Simulation summary

crystal, symmetry, case, functional, remark, result, expt.
Pb3Zr2TiO9, Cm, -, r²SCAN, -, Fröhlich α (electrons) 3.45; electron polaron binding energy Ep 204 meV; Fröhlich coupling constant α for holes 2.28; binding energy E_pol of a hole polaron 133 meV; hole-polaron mass m_pol 1.1 m_e, -
BrGaIn2Te4, C2, -, r²SCAN+rVV10, -, G 11 GPa; Young's modulus (Y) 27 GPa, -
wurtzite cadmium(II) sulfide, -, -, BLYP, without LO-TO splitting, maximum zone-center phonon frequency (no LO-TO splitting) 266 cm⁻¹, "CdS (F-43m): highest zone-centre phonon = 246 cm⁻¹ (film, 4.1 nm, 100 K, in situ resonant Raman)"
BaTiGeO5, C2/c, -, r²SCAN, -, V/N 13.6 A^3/atom, -
AlB12H12, P-1, -, r²SCAN+rVV10, -, energy above hull (E_hull) 0.0 meV atom⁻¹; crystal binding energy relative to isolated atoms 4.43 eV atom⁻¹; D_calc 1.24 g/cm³, -
Hf2Zn6Zr, P6/mmm, -, r²SCAN, -, average net Bader charge per Hf atom 1.37 e; average net Bader charge per Zr atom 1.36 e; average net Bader charge per Zn atom -0.68 e, -
Sr2Cu3O4Br2, I4/mmm, "(103) surface, ending in half a plane of Cu over O2Br", r²SCAN, -, vertical relaxation of surface copper (negative towards the centre of the slab) 0.06 Å, -
InNSc2, R-3m, -, SevenNet-0 (machine-learned potential), -, B0 135 GPa, -
Cl4Na6O, R-3c, -, r²SCAN, -, O quadrupolar coupling constant CQ (absolute value) 1.10 MHz; highest nuclear quadrupole resonance frequency of oxygen 0.329 MHz, -
InS (indium monosulfide), R-3m, -, r²SCAN with spin–orbit coupling, -, ni(600 K) 1.9e+14 cm^-3; ni(900 K) 1.8e+16 cm^-3, -
Ba2SSe, R-3m, -, r²SCAN+rVV10, -, effective mass of electrons 0.43 m_e, -
IrS2 (iridium(IV) sulfide), C2/m, -, r²SCAN, -, bare intraband plasma frequency ħω_p 2.05 eV; smallest eigenvalue of the unscreened plasma frequency tensor 1.52 eV; lowest-energy plasmon 23.19 eV; percentage of solar radiation absorbed by an opaque slab 59 %; daylight transmission at 10 nm thickness 33 %; hyperbolic bandwidth 0.10 eV, -
Zr4IrGa, P4/mcc, -, r²SCAN, -, V/N 20.5 A^3/atom, -
ZrTiO4 (zirconium titanate), P2/c, conduction electrons, r²SCAN with spin–orbit coupling, -, 300 K Seebeck coefficient when doped to 1e+18 carriers per cubic centimeter -680 μV K⁻¹; 300 K Seebeck coefficient when doped to 1e+19 carriers per cubic centimeter -482 μV K⁻¹; 300 K Seebeck coefficient when doped to 1e+20 carriers per cubic centimeter -288 μV K⁻¹; 300 K Seebeck coefficient when doped to 1e+21 carriers per cubic centimeter -128 μV K⁻¹, -
Ba2F2OSe2Zn2, I4/mmm, -, HSE06, without LO-TO splitting, maximum zone-center phonon frequency (no LO-TO splitting) 339 cm⁻¹, -
orthorhombic perovskite calcium titanium oxide, -, holes, HSE06 with spin–orbit coupling, -, 900 K Seebeck coefficient when doped to 1e+18 carriers per cubic centimeter 907 μV K⁻¹; 900 K Seebeck coefficient when doped to 1e+19 carriers per cubic centimeter 709 μV K⁻¹; 900 K Seebeck coefficient when doped to 1e+20 carriers per cubic centimeter 511 μV K⁻¹; 900 K Seebeck coefficient when doped to 1e+21 carriers per cubic centimeter 315 μV K⁻¹, -